Task: estimate the r2SCAN result for C4 Lu4 Ni13 (No. 65).
Answer: volume 12.3 Å³/atom

Q: What does r2SCAN give for B1 Ni2 (No. 140)?
A: The volume is 8.5 Å³/atom.
As measured, it has a volume of 8.82 Å³/atom (diffraction).

Task: estimate the HSE06 result for Ga1 O7 Sb1 Sr3 (No. 107).
Answer: volume 13.6 Å³/atom

Task: estimate the PET-MAD-S 1.6 (machine-learned potential) result for Cu6 Nb1 Ti2 (No. 191).
Answer: volume 13.2 Å³/atom

Task: estimate the r²SCAN+rVV10 result for Cs3RuCl7 (P4/mbm).
Answer: volume 31.4 Å³/atom

Q: What does r2SCAN give for K8Tl11 (R-3c)?
A: The volume is 39.5 Å³/atom.

Task: estimate the PBEsol+D3 result for Na5 P1 S1 (No. 123).
Answer: volume 21.0 Å³/atom

Q: What does r²SCAN+rVV10 give for C<sub>5</sub>H<sub>18</sub>CeClO<sub>10</sub> (No. 2)?
A: The volume is 8.9 Å³/atom.
As measured, it has a volume of 9.37 Å³/atom (100 K, diffraction).

Task: estimate the PBEsol result for La3Y2LuSb3Bi3 (Cm).
Answer: volume 31.6 Å³/atom

Task: estimate the r2SCAN result for In2PbC (P63/mmc).
Answer: volume 21.0 Å³/atom

Q: What does r2SCAN give for Al1 Fe4 Nb1 (No. 216)?
A: The volume is 13.1 Å³/atom.

Task: estimate the r²SCAN+rVV10 result for P2 S9 Te2 (No. 9).
Answer: volume 24.2 Å³/atom

Q: What does r²SCAN+rVV10 give for a random solid solution of ZnSe<sub>0.889</sub>Te<sub>0.111</sub> (No. 216)?
A: The volume is 23.0 Å³/atom.

Task: estimate the r²SCAN+rVV10 result for Au1 Ge1 Se3 (No. 11).
Answer: volume 25.5 Å³/atom

Task: estimate the r2SCAN result for Al1 Ga3 Pt4 Sr2 (No. 115).
Answer: volume 19.6 Å³/atom

Task: estimate the r2SCAN result for TiCo2Zn (Fm-3m).
Answer: volume 12.2 Å³/atom